Measured properties

## CaIn4Ni (Cmcm, Z = 4, diffraction)
Measured results
cell volume V: 531 Å³

## SiC (P3m1, 20 atoms per cell, diffraction)
Measured results
cell volume V: 207 Å³

## Y2Co14B (P42/mnm, Z = 4)
Measured results
cell volume V: 866 Å³

## Mg3Ni20B6 (C6Cr23 type, Fm-3m, 116 atoms per cell)
Measured results
cell volume V: 1180 Å³

## NpO2 (Fm-3m, 12 atoms per cell, diffraction)
Measured results
cell volume V: 160 Å³

## Gd2Pb2O7 (alloy, Fd-3m, 88 atoms per cell, room-temperature powder XRD)
Measured results
cell volume V: 1240 Å³

## Co2CrGa (Heusler, Fm-3m, 16 atoms per cell)
Measured results
cell volume V: 196 Å³

## TmMn6Sn6 (P6/mmm, 13 atoms per cell)
Measured results
cell volume V: 238 Å³

## Cs2ZnBi2Se5 (Pnma, 40 atoms per cell, 153 K, diffraction)
Measured results
cell volume V: 1300 Å³

## AlC3NS2Cl5 (P-1, Z = 2, 293 K, diffraction)
Measured results
cell volume V: 543 Å³

## GdP (Fm-3m, Z = 4)
Measured results
cell volume V: 188 Å³

## TaGeIr (F-43m, 12 atoms per cell, powder X-ray diffraction)
Measured results
cell volume V: 212 Å³

## Sr3ZnCoO6 (R-3c, hexagonal axes, 66 atoms per cell, 295 K, diffraction)
Measured results
cell volume V: 860 Å³

## BaThO3 (cubic perovskite, Pm-3m, 5 atoms per cell)
Measured results
cell volume V: 91 Å³

## Hg (R-3m, hexagonal axes, 3 atoms per cell, diffraction)
Measured results
cell volume V: 69 Å³

## NH4H2AsO4 (tetragonal, paraelectric, I-42d, 48 atoms per cell, 293 K)
Measured results
cell volume V: 457 Å³